First-principles data

| Crystal | Symmetry | Case | Method | Remark | Result | lab value |
|---|---|---|---|---|---|---|
| AlO₂H(100)/indium phosphide (110) | - | - | r2SCAN+rVV10 with HSE06 band edges | - | Ev(AlO₂H) - Ev(InP) -2.80 eV; Ec(AlO₂H) - Ec(InP) 3.66 eV | - |
| Zn6Mn2As2Te5 | I-4m2 | - | r2SCAN+rVV10 | - | magnetization M 0.00 μB per atom | - |
| GdRh₃B₂ | P6/mmm | - | r2SCAN | - | net magnetization 1.08 T; degree of spin polarisation at the Fermi energy -8 % | saturation moment per atom 1.283 μB |
| SrAs₂O₆ | P6₃/mcm | temperature: 300, mass of: Sr, mass: 175.0 | Boltzmann equation in r2SCAN+rVV10, with Sr's mass set to 175 | - | wave-like tunneling fraction of the lattice thermal conductivity at 300 K from the Boltzmann transport equation in r2SCAN with the mass of one element altered 1.90 %; Γ_4ph/Γ_total of heat-carrying phonons at 300 K (r2SCAN, BTE, mass of one element changed) 3.2 %; mean free path above which phonons carry half of the heat at 300 K (Boltzmann transport equation, r²SCAN, altered mass for one element) 31.7 nm; κph,a (300 K, r2SCAN BTE, modified mass for one atomic species) 16.65 W/(m K); b-axis lattice thermal conductivity at 300 K (BTE, r2SCAN) with the atomic mass of one element changed 16.65 W/(m K); phonon thermal conductivity in the c direction at 300 K from the BTE with r2SCAN force constants and one element assigned a different mass 7.60 W/(m K) | - |
| Sc₃NS₂ | P3̄m1 | - | r2SCAN | - | plasma frequency ωp 4.52 eV; rms Fermi velocity ⟨v_F²⟩^(1/2) 5.56 ×10⁵ m/s; ρ0 × λ 14.4 ×10⁻¹⁶ Ω m²; ħω_p,min 4.39 eV; largest principal plasma frequency 4.78 eV; best-axis ρλ 12.8 ×10⁻¹⁶ Ω m² | - |
| NbFeNi₂ | I4/mmm | - | r2SCAN | - | unscreened Drude plasma frequency ħω_p 4.54 eV; minimum principal-axis bare plasma energy ħω_p,min 3.94 eV; energy of the lowest-lying plasmon 15.37 eV; αs (opaque sample) 42 %; visible transmittance T_vis at a film thickness of 10 nm 14 %; spectral width of the hyperbolic regime 0.00 eV | - |
| glassy InGaZnO₄ | - | Pt-for-In substitution (Pt_In), site-averaged | HSE06 | this method failed its lab check; a learned potential made the glass | effective electron–electron correlation energy U (charge state 0) 0.50 eV; effective electron–electron correlation energy U (charge state -1) 1.28 eV; effective electron–electron correlation energy U (charge state -2) -0.78 eV | - |
| PbSb2O6-type strontium metaantimonate | - | - | r2SCANh, of the electrons alone, at long wavelengths | - | linear birefringence 0.157; refractive index 1.768 | - |
| YIn7 | Fm-3m | - | r2SCAN | - | Y-4d N(EF) per eV per Y atom 0.62; In-5s N(EF) per eV per In atom 0.12; In-5p N(EF) per eV per In atom 0.29 | - |
| Sr₄Ag₂O | I4/mmm | - | r2SCAN | - | ε′(633 nm) -4.8; imaginary part of the relative permittivity at 633 nm 5.1 | - |
| C9H10N4O3 | P-1 | - | r2SCAN+rVV10 | - | VB1–VB2 splitting 0.08 eV | - |
| Ni₂Pd₅Cu | I4/mmm | - | r2SCAN | - | number of 3d electrons per nickel atom in filled states 8.7; EF-referenced center of mass of the occupied Ni 3d partial DOS -2.06 eV; number of 4d electrons per palladium atom in filled states 9.4; EF-referenced center of mass of the occupied Pd 4d partial DOS -2.74 eV; number of 3d electrons per copper atom in filled states 9.8; EF-referenced center of mass of the occupied Cu 3d partial DOS -2.09 eV | - |
| ErAlGe | Cmcm | - | r2SCAN | - | reflectance at 450 nm 53 %; reflectance at 550 nm 51 %; reflectance at 633 nm 56 %; reflectance at 650 nm 56 % | - |
| TlMgPuCl6 | P-31c | - | r2SCAN+U | - | magnetic moment on the plutonium atom 4.72 μB | - |
| Ti2Fe5AlB2 | P4/mbm | - | r2SCAN | - | magnetization M 0.46 μB per atom | - |
| ordered Hf₀.₂Ti₀.₈N | I4/m | - | r2SCAN | - | crystal density 7.33 g/cm^3; cohesive energy per atom 6.82 eV atom⁻¹; Fermi-level density of states 0.429 per eV per atom | - |
| vacancy-ordered double perovskite rubidium hexachlorohafnate | - | - | mBEEF | - | volume 30.3 Å3/atom | - |
| V₅FeSi₂ | P4̄m2 | - | r2SCAN | - | EFG tensor eigenvalue Vzz for Fe 1.49 ×10²¹ V/m²; ηQ(Fe) 0.00; EFG tensor eigenvalue Vzz for Si -1.12 ×10²¹ V/m²; ηQ(Si) 0.99 | - |
| Pb3ZnSeTe3 | Pm | - | WC | - | computed direct band gap 1.005 eV | - |
| wurtzite zinc monoxide | - | nearest-neighbor Li_Zn–N_O pair | PBE0 | at or just beyond a band edge in HSE06 | charge-state transition level (-/2-) referenced to the VBM 3.21 eV; charge-state transition level (-/2-) under the CBM 0.01 eV | - |
| RbZnInBr₄ | P2₁/m | - | r2SCAN+rVV10 | - | convex hull distance ΔE_hull 9 meV/atom; cohesive energy per atom 2.82 eV atom⁻¹; crystal density 4.25 g/cm^3 | - |
| hexagonal YPdAl | P-62m | - | PBEsol | - | ΔHf -0.89 eV atom⁻¹ | - |
| iron(III) arsenate (FeAsO₄) | C2 | - | HSE06+BSE | - | binding energy E_bind of the lowest momentum-direct exciton 1.474 eV; spectral position of the lowest-energy bright exciton 3.285 eV; BSE refractive index at 589 nm 1.815 | - |
| CoPd₂Pt (001) surface | P4mm | terminated by Pd over Co | r2SCAN | - | workfunction 4.76 eV | - |